crystal  space group  case  theory  remark  result  experimental value
HfMoS2Te2  P-6m2  -  SCAN  doubtful: it includes the strain energy of another functional's geometry  ΔHf -0.92 eV/atom  -
hexagonal Al3Ga  No. 194  spin-orbit: if heavy  anisotropic Eliashberg theory in r2SCAN  -  Tc (anisotropic Eliashberg, r2SCAN, any SOC correction included) 1.9 K  -
monoclinic CaSnP2O8  No. 15  -  r²SCAN  -  Sn 5s PDOS per atom integrated over occupied states 0.6; barycentre of the filled part of the Sn 5s band referenced to the valence band edge Ev -8.22 eV; Sn 5p PDOS per atom integrated over occupied states 0.9; barycentre of the filled part of the Sn 5p band referenced to the valence band edge Ev -5.78 eV; P 3p PDOS per atom integrated over occupied states 1.1; barycentre of the filled part of the P 3p band referenced to the valence band edge Ev -5.04 eV  -
tetragonal Cu2CaSi2  No. 129  -  r²SCAN  -  reflectivity (450 nm) 38 %; reflectivity (550 nm) 50 %; reflectivity (633 nm) 56 %; reflectivity (650 nm) 59 %  -
C18H26K2N2O4S4  P-1  holes  HSE06 + SOC  The holes are so heavy that they may hop rather than move in bands, which the calculation assumes  maximum PF/τ at 300 K 1.9 ×10¹⁰ W/(m K² s); maximum PF/τ at 600 K 1.8 ×10¹⁰ W/(m K² s); maximum PF/τ at 900 K 1.7 ×10¹⁰ W/(m K² s)  -
Bi2W2O9  Pbcn  at 600 K  r²SCAN  -  κL along a 1.1 W/m·K; κ_lat (b axis) 1.6 W/m·K; lattice thermal conductivity along the c axis 1.8 W/m·K  -
NaInSe2  P-3m1  -  PET-OMat-S (machine-learned potential)  -  V/N 25.1 Å³/atom  NaInSe2 (R-3m): volume 23.79 Å³/atom (diffraction)
Mn3Sn  P63/mmc  -  r2SCAN+rVV10  -  bulk modulus B0 74 GPa  bulk modulus 64.5 GPa (hexagonal kagome, antiferromagnetic, single crystal, 300 K, resonant ultrasound spectroscopy)
hexagonal InRh2Ba  No. 194  -  r²SCAN  -  average QTAIM charge of Ba 1.25 e; average QTAIM charge of Rh -0.74 e; average QTAIM charge of In 0.23 e  -
monoclinic In31BiTe32S16  No. 8  -  HSEsol  -  net magnetization 0.00 Bohr magnetons per atom  -
monoclinic VTaO3F4  No. 9  -  HSE06  -  theoretical minimum direct band gap 4.78 eV  -
tetragonal AlGaAg2S4  No. 82  -  PBEsol  without LO-TO splitting  highest Γ-point phonon frequency 425 cm⁻¹  -
tetragonal Pd8Ca  No. 139  -  r²SCAN  -  shear elastic modulus 45.7 GPa; Young's modulus 124 GPa; transverse contraction ratio 0.36; ρ_calc 10.4 g cm⁻³; bulk modulus 145 GPa; universal anisotropy factor AU 1.5  -
La3Mg4Ge4  Immm  -  r²SCAN  -  interband contribution to ε2 at 3 eV 20; interband contribution to ε2 at 5 eV 7.6  -
CdP2(100) (Pna21) with a CuCl(110) (F-43m) overlayer, lattice match 3  -  -  r2SCAN+rVV10  -  work per unit area to separate the interface into two free surfaces 0.748 J/m^2; shortest nearest-neighbour distance across the interface 2.16 Å; interfacial dipole shift 0.501 eV  -
spodiosite-type Ca2AsO4Cl  -  -  r²SCAN  -  r²SCAN bandgap excluding SOC 4.86 eV  -
HfRhCuZn  I-4m2  -  r²SCAN  -  Zn NQCC (absolute value) 0.363 MHz; highest-frequency Zn NQR line 0.109 MHz  -
orthorhombic ZnMgSe2  No. 31  Li-on-Mg substitution  r2SCAN+rVV10 with HSE06 band edges  further charges may be stable  number of unpaired electrons in the 0 charge state 1; number of unpaired electrons in the -1 charge state 0.00  -
monoclinic SnSr2SbAs  No. 11  at a temperature of 600 K  r2SCAN+rVV10  -  a-axis lattice thermal conductivity of a single 100 nm grain 0.58 W/m·K; intragranular κ_lat along the b axis (grain size 100 nm) 1.1 W/m·K; intragrain lattice thermal conductivity along c for a grain size of 100 nm 0.65 W/m·K  -
Heusler MgNi2In  Fm-3m  -  r²SCAN  -  ΔHf -0.18 eV/atom  -
monoclinic Zn2NiCuGe  No. 13  m/n superlattice, m = 2, n = 2  HSE06  -  density of electronic states g(E) within roughly 0.4 eV on either side of the Fermi level 0.202 states/eV per atom  -
rhombohedral MoBi6O12  No. 148  -  G0W0 with spin-orbit coupling  -  theoretical bandgap energy 2.57 eV  -
BaCuP  P63/mmc  -  r²SCAN  -  ρ_calc 5.50 g cm⁻³; decomposition energy ΔEd (compound minus competing phases) -59 meV atom⁻¹; energy of cohesion 3.99 eV/atom; total DOS at the Fermi energy 0.11 per eV per atom  -
C9H9N5O3  Cc  -  r2SCAN+rVV10  -  C44 1.3 GPa; C55 3.6 GPa; C66 6.7 GPa; C15 -2.4 GPa; C25 -2.0 GPa; C35 -3.3 GPa  -